Computed values

## K2SiCl6 (space group Fm-3m)
HSE06 results
theoretical smallest direct gap: 4.625 eV

## TaNb$_{3}$O$_{8}$F$_{4}$ (space group Pmm2)
HSE06 results
theoretical smallest direct gap: 3.476 eV

## Cd$_{3}$Zn$_{2}$S$_{2}$Te$_{3}$ (space group Imm2)
HSE06 results
theoretical smallest direct gap: 1.510 eV

## alpha-Si$_{3}$N$_{4}$ (space group P31c), [0001]–[11-20] shear strain: +5.4%
GFN1-xTB (tight binding) results
theoretical smallest direct gap: 4.675 eV
experiment: unstrained Si3N4 (P31c): optical gap = 5.6 eV (powder, diffuse reflectance edge)